formula, source, cell volume [Å³]
"IrO2 (P42/mnm, 6 atoms per cell, powder, from Ir-Ir distances fitted to Ir L3-edge EXAFS)", measured, 64.45
"FePO4 (high-quartz, P6422, 18 atoms per cell, high-temperature form)", measured, 263.2
"C10H5ClNO (P-1, 36 atoms per cell, 93 K, diffraction)", measured, 365.4
"CdCu3Ti4O12 (Im-3, Z = 2, ceramic)", measured, 402.6
"TbCo9Si4 (I4/mcm, Z = 4, diffraction)", measured, 695.9
"KAlF4 (Pnma, Z = 8, 293 K, diffraction)", measured, 717.4
"ErP (Fm-3m, 8 atoms per cell, powder)", measured, 175.6
"CoSi (B20 (FeSi type), P213, 8 atoms per cell)", measured, 87.41
"K2TiSi6O15 (Cc, Z = 4, diffraction)", measured, 1319
"Rb4O6 (cubic, I-43d, 40 atoms per cell)", measured, 804.4
"C (2H graphite, P63/mmc, 4 atoms per cell)", measured, 35.16
"C5H5N2 (P-1, Z = 4, 203 K, diffraction)", measured, 444.3